We ran PBEsol on Be2PN3 in Cmc21, #36 and found that its lowest optical phonon at the zone centre (negative if imaginary) is 315.7 cm⁻¹, its mean electronic relative permittivity is 4.673, its mean linear thermal expansion coefficient at 300 K is 3.702 10⁻⁶/K, its mean Grüneisen parameter at 300 K is 0.950, its heat capacity at constant pressure at 300 K is 74.64 J/(mol K) and its entropy at 298.15 K is 39.984 J/(mol K). Measurements on it find a linear thermal expansion coefficient of 6.5 10⁻⁶/K (323 to 1173 K, high-temperature powder X-ray diffraction under Ar).